1. ytterbium scandium aluminum silicide Yb4ScAlSi4 in P4/m, #83: DFT-r2SCAN maximum local magnetic moment 0.27 Bohr magnetons, net magnetization 0.09 T, magnitude of the spin polarisation of the Fermi-level density of states 43 %, E(lowest non-FM order) − E(FM) 7 meV per magnetic atom
2. lithium iron molybdenum oxide LiFe2MoO6 in R3, #146: DFT-r2SCAN maximum local magnetic moment 3.67 Bohr magnetons, net magnetization 0.00 T, E(lowest non-FM order) − E(FM) -3 meV per magnetic atom
3. lithium vanadium fluoride Li2VF4 in Imma, #74: r2SCAN+U maximum local magnetic moment 2.23 Bohr magnetons, net magnetization 0.00 T, E(lowest non-FM order) − E(FM) -55.4 meV per magnetic atom
4. potassium zirconium telluride KZr2Te3 in P-6m2, #187: r2SCAN+rVV10 (remark: the magnetic order is undecided) maximum local magnetic moment 0.19 Bohr magnetons, net magnetization 0.04 T, magnitude of the spin polarisation of the Fermi-level density of states 46 %, E(lowest non-FM order) − E(FM) 0.0 meV per magnetic atom
5. Na3ScIr2O9 in C2/c: DFT-r2SCAN maximum local magnetic moment 0.92 Bohr magnetons, net magnetization 0.00 T, E(lowest non-FM order) − E(FM) -146 meV per magnetic atom
6. Ca2Mn2O5 in Pbam: r2SCAN+U maximum local magnetic moment 3.15 Bohr magnetons, net magnetization 0.00 T, E(lowest non-FM order) − E(FM) -79 meV per magnetic atom
7. LuZrSb in I4/mmm: DFT-r2SCAN maximum local magnetic moment 0.03 Bohr magnetons, net magnetization 0.02 T, magnitude of the spin polarisation of the Fermi-level density of states 10 %, E(lowest non-FM order) − E(FM) 0.0 meV per magnetic atom
8. sodium osmium tantalum oxide Na2OsTaO6 in P21/c, #14: r2SCAN+rVV10 maximum local magnetic moment 1.22 Bohr magnetons, net magnetization 0.00 T, magnitude of the spin polarisation of the Fermi-level density of states 0.0 %, E(lowest non-FM order) − E(FM) -168 meV per magnetic atom
9. neodymium rhodium silicide NdRhSi in P4/nmm, #129: DFT-r2SCAN (remark: 4f moments left out) maximum local magnetic moment 0.09 Bohr magnetons, net magnetization 0.05 T, magnitude of the spin polarisation of the Fermi-level density of states 49 %, E(lowest non-FM order) − E(FM) 18 meV per magnetic atom
10. manganese palladium fluoride Mn3Pd2F10 in P42/mnm, #136: r2SCAN+U maximum local magnetic moment 4.22 Bohr magnetons, net magnetization 0.00 T, E(lowest non-FM order) − E(FM) -73 meV per magnetic atom
11. iseite (Mn2Mo3O8): r2SCAN+U maximum local magnetic moment 4.17 Bohr magnetons, net magnetization 0.00 T, E(lowest non-FM order) − E(FM) -12 meV per magnetic atom; vs experimental value: ordered moment = 4.2 μB (for Mn, 2 K, neutron powder diffraction)
12. iron chromium vanadium oxide FeCrV2O8 in Pmma, #51: r2SCAN+U maximum local magnetic moment 4.00 Bohr magnetons, net magnetization 0.00 T, E(lowest non-FM order) − E(FM) -17 meV per magnetic atom
13. intermetallic Li7Ba2Zn in I4/mmm, #139: DFT-r2SCAN maximum local magnetic moment 0.05 Bohr magnetons, net magnetization 0.01 T, magnitude of the spin polarisation of the Fermi-level density of states 5 %
14. γ-manganese sulfide in P63mc, #186: r2SCAN+rVV10 maximum local magnetic moment 4.11 Bohr magnetons, net magnetization 0.00 T, E(lowest non-FM order) − E(FM) -188 meV per magnetic atom; vs experimental value: ordered moment = 5 μB (wurtzite, for Mn)
15. TlOs2O4(PO4) in C2, #5: DFT-r2SCAN maximum local magnetic moment 0.90 Bohr magnetons, net magnetization 0.00 T
16. calcium lead nitride Ca3PbN in Pm-3m, #221: DFT-r2SCAN maximum local magnetic moment 0.20 Bohr magnetons, net magnetization 0.05 T, magnitude of the spin polarisation of the Fermi-level density of states 35 %, E(lowest non-FM order) − E(FM) 10 meV per magnetic atom
17. NaFeF4 in Fdd2: DFT-r2SCAN maximum local magnetic moment 3.92 Bohr magnetons, net magnetization 0.00 T, E(lowest non-FM order) − E(FM) -59 meV per magnetic atom
18. cesium rubidium copper chloride CsRbCu2Cl6 in P2/c, #13: r2SCAN+rVV10 maximum local magnetic moment 0.58 Bohr magnetons, net magnetization 0.00 T, E(lowest non-FM order) − E(FM) -3 meV per magnetic atom
19. KCo4O8 in P21/m: DFT-HSE06 maximum local magnetic moment 0.83 Bohr magnetons, net magnetization 0.00 T
20. LiOsO3 in R-3c: DFT-r2SCAN maximum local magnetic moment 1.04 Bohr magnetons, net magnetization 0.00 T, E(lowest non-FM order) − E(FM) -233 meV per magnetic atom
21. barium nickel oxide BaNi2O6 in P-31m, #162: r2SCAN+U maximum local magnetic moment 0.29 Bohr magnetons, net magnetization 0.20 T, magnitude of the spin polarisation of the Fermi-level density of states 100 %, E(lowest non-FM order) − E(FM) 4 meV per magnetic atom
22. VFeSb2 in P-3m1: DFT-r2SCAN maximum local magnetic moment 2.55 Bohr magnetons, net magnetization 0.00 T, magnitude of the spin polarisation of the Fermi-level density of states 0.0 %, E(lowest non-FM order) − E(FM) -58 meV per magnetic atom
23. MnBrCl in P21/c, #14: r2SCAN+rVV10 maximum local magnetic moment 4.43 Bohr magnetons, net magnetization 0.00 T, E(lowest non-FM order) − E(FM) -4 meV per magnetic atom
24. cesium calcium titanium fluoride Cs2CaTiF6 in Fm-3m, #225: DFT-r2SCAN maximum local magnetic moment 1.41 Bohr magnetons, net magnetization 0.13 T, E(lowest non-FM order) − E(FM) 0.0 meV per magnetic atom